{"formula": "Ca₃Ga₃Ge₂Ni", "sg": "P6̄2m, #189", "xc": "DFT (r2SCAN)", "main component Vzz of the EFG tensor at Ca [×10²¹ V/m²]": -1.08, "electric field gradient asymmetry η at the calcium nucleus": 0.47, "Ca NQCC (absolute value) [MHz]": 1.07, "max. NQR freq. (Ca) [MHz]": 0.223, "main component Vzz of the EFG tensor at Ni [×10²¹ V/m²]": 3.63, "electric field gradient asymmetry η at the nickel nucleus": 0.00}
{"formula": "CuZn₁₆Zr₂", "sg": "R3m, #160", "xc": "DFT (r2SCAN)", "number of electrons in occupied 4d states per Zr atom": 3.8, "barycentre of the filled part of the Zr 4d band referenced to the Fermi energy [eV]": -1.91, "number of electrons in occupied 3d states per Cu atom": 9.8, "barycentre of the filled part of the Cu 3d band referenced to the Fermi energy [eV]": -3.24, "number of electrons in occupied 3d states per Zn atom": 10, "barycentre of the filled part of the Zn 3d band referenced to the Fermi energy [eV]": -7.93}
{"formula": "AlLaO₃", "sg": "Cmcm, #63", "xc": "DFT (r2SCAN)", "elastic constant C11 [GPa]": 170, "elastic constant C12 [GPa]": 65.0, "elastic constant C13 [GPa]": 101, "elastic constant C22 [GPa]": 176, "elastic constant C23 [GPa]": 102, "elastic constant C33 [GPa]": 225}
{"formula": "wakefieldite (O₄VY)", "case": "Rh_Y center, substituted fraction x = 1/6", "expt.": "O4VY (I41/amd): optical gap 3.78 eV (at an unstated temperature, by optical absorption, on a single crystal)", "xc": "DD-RSH-CAM", "computed largest Eg near the Fermi energy [eV]": 4.735, "computed gap between the highest occupied and lowest unoccupied levels [eV]": 4.735, "net spin magnetisation per cell [μB]": 4, "largest local magnetic moment (spin contribution) [μB]": 3.011}